Crystal  Symmetry  Case  Theory  Remark  Result  lab value
In4Ga3As6Sb  R3m  -  r2SCAN  -  cell volume per atom 26.9 Å³ per atom  -
Ni (111) on Nb2O5 (111) (B-type pentoxide type)  -  -  r²SCAN+rVV10 with HSE06 band edges  -  n-SBH 0.60 eV  -
Nb2MoIr  Fm-3m  -  PBEsol  without LO-TO splitting  highest-frequency Γ mode without LO–TO splitting 217 cm⁻¹  -
perovskite ScSmO3  -  -  HSE06  4f levels left out  calculated min. direct gap 6.23 eV  ScSmO3 (Pnma): optical gap 5.55 eV (from extrapolating the direct absorption edge, at an unstated temperature, by spectroscopic ellipsometry, on a film)
ZnCaOS  #186  -  r2SCAN  -  hull distance 5 meV atom⁻¹; atomization energy per atom 4.43 eV atom⁻¹; crystallographic density D_x 3.69 g/cm³  density 3.66 g/cm³ (hexagonal, calculated from lattice parameters)
Ir2KO2Cl6  #71  -  r²SCAN+rVV10  -  E_form -1.02 eV atom⁻¹  -
MnCaSb2  #129  -  r²SCAN+rVV10  -  largest sphere-integrated spin magnetisation 4.08 μ_B  -
MnHg2Cl6  #12  -  r²SCAN+U+rVV10 shifted to the HSE06 gap  -  photon energy hν at the 1 per micron onset of direct absorption 3.97 eV; calculated absorption onset energy minus bandgap 0.87 eV; photon energy hν at the 10 per micron onset of direct absorption 4.53 eV; direct absorption coefficient at 589 nm 0.00 per μm; ideal solar cell efficiency for a 0.5 μm thick absorber with direct absorption only 0.2 %  -
Ge4Te3Se  #160  -  r²SCAN+rVV10  -  E_form -0.06 eV atom⁻¹  -
Pd3Ge  #140  -  r2SCAN  -  Re(ε) at 633 nm -3.3; dielectric loss factor ε″ at 633 nm wavelength 29  -
SnGe4S2Te3  #160  (11-20) surface plane, 4.1 Å film  PBEsol  -  surface electron affinity χ 3.93 eV  -
MgZn2-type Na2Cs  -  -  r2SCAN  -  λ_ep 0.23; percentage of the electron-phonon coupling constant λ from the three lowest branches 17 %; critical temperature for superconductivity 0.00 K; superconducting critical temperature T_c (anisotropic calculation) 0.00 K; Sommerfeld constant γ including the electron-phonon factor (1 + λ) 4.8 mJ/(K² mol of formula units); DOS at E_F summed over both spin channels 0.56 per eV per atom  -